Q: What does PET-OMat-S (machine-learned potential) give for BaAu4Bi4 [I4/m]?
A: The average volume per atom is 30.0 Å³ per atom.

Task: estimate the r2SCAN meta-GGA result for O7 Sr1 Ti3 [P2₁/m].
Answer: average volume per atom 12.2 Å³ per atom

Task: estimate the r2SCAN meta-GGA result for MoIr [P-6m2].
Answer: average volume per atom 14.7 Å³ per atom
When MoIr (Pmma) is measured, the volume is 14.64 Å³/atom (diffraction).

Task: estimate the PBEsol+D3(BJ) result for Ag2 K1 P1 S4 [I4̄2m].
Answer: average volume per atom 20.7 Å³ per atom
In experiments on it, the volume is 22.56 Å³/atom (diffraction).